Ti2MnRh2CoAl2 [P-4m2] was studied in HISS, where its atomic volume equals 13 Å³ per atom.
Within vdW-DF3-opt2, orthorhombic Mo1 Nb1 [Cmmm, orthorhombic] is found to have an atomic volume of 16 Å³ per atom.
orthorhombic Y5 Zr1 [Amm2, orthorhombic] was studied in r2SCAN meta-GGA, where its nearest-neighbour Y–Y distance equals 3.46 angstrom and its minimum yttrium–zirconium bond distance d_min equals 3.47 angstrom.
Within Boltzmann transport with scattering in proportion to the density of states (r2SCAN's bands fitted to HSE06's, with spin-orbit coupling), trigonal Mo1 S2 Se1 Te1 Ti1 [P-3m1, trigonal] (temperature: 300, bands: hse06, doping: 20) is found to have a thermopower at 300 K for electron doping of 10²⁰ cm⁻³ in the DOS scattering model of -142 uV/K and a thermopower at p = 10²⁰ cm⁻³ and T = 300 K with a scattering rate proportional to the density of states of 108 uV/K.
the interface between amorphous AlLuO3 and 4H-SiC was studied in dielectric-dependent PBE0 (remark: a learned potential made the glass), where its theoretical band gap of the dielectric equals 6.397 eV.
Within r2SCAN meta-GGA, a (001)-oriented surface of tetragonal Ga2 Ti1 [I4_1/amd, tetragonal] (top layer Ga, then Ti) is found to have a work function of 4.1 eV.
Within r2SCAN+rVV10, monoclinic Ag2 In2 Se3 Te1 [C2, monoclinic] (temperature: 300 K) is found to have a cubic-to-harmonic force ratio in percent at classical thermal displacements of 24, a percentage contribution of four-phonon processes to the scattering of heat-carrying phonons of 38 and a wave-like tunneling share of κL in percent of 17.
LiZnN [F-43m] was studied in r2SCAN+D4, where its formation energy from the elements equals -0.4 eV per atom. In the lab, it shows a formation enthalpy of -137 kJ/mol (powder, high-temperature oxide melt drop solution calorimetry).